DFT results

thortveitite-type Mg2As2O7 (C2/m) by DFT (r2SCAN) → volume per atom 11.8 A^3/atom; vs experimental value: volume 11.77 Å³/atom (diffraction)
calcite (calcium carbonate), -0.8% biaxial strain in the (0001) plane by DFT (PBEsol) → volume per atom 12.1 A^3/atom; vs experimental value: unstrained CaCO3 (R-3c): volume 12.25 Å³/atom (295 K, diffraction)
NbCl5 (niobium pentachloride) (I4/m) by r²SCAN+rVV10 → volume per atom 25.8 A^3/atom; vs experimental value: NbCl5 (C2/m): volume 26.79 Å³/atom (diffraction)
RbAlMo2O8 (rubidium aluminum molybdate) (C2/m) by DFT (PBEsol) → volume per atom 17.7 A^3/atom